compound; space group; system; method; remark; highest zone-center phonon [cm⁻¹]; experiment
A15 V3Si; #223; +0.8% strain applied along the [111] axis; r2SCAN meta-GGA; without LO-TO splitting; 356; -
TiO(SO4); #62; -; HSE06 hybrid DFT; without LO-TO splitting; 1301; -
ordered PbSi0.5Ge1.5; #8; at 4 gigapascals; PET-OMat-S (machine-learned potential); without LO-TO splitting; 381; -
bixbyite In2O3; Ia-3; -; r2SCAN meta-GGA; without LO-TO splitting; 620; highest zone-centre phonon 628 cm⁻¹ (cubic bixbyite, powder, 300 K, Raman scattering)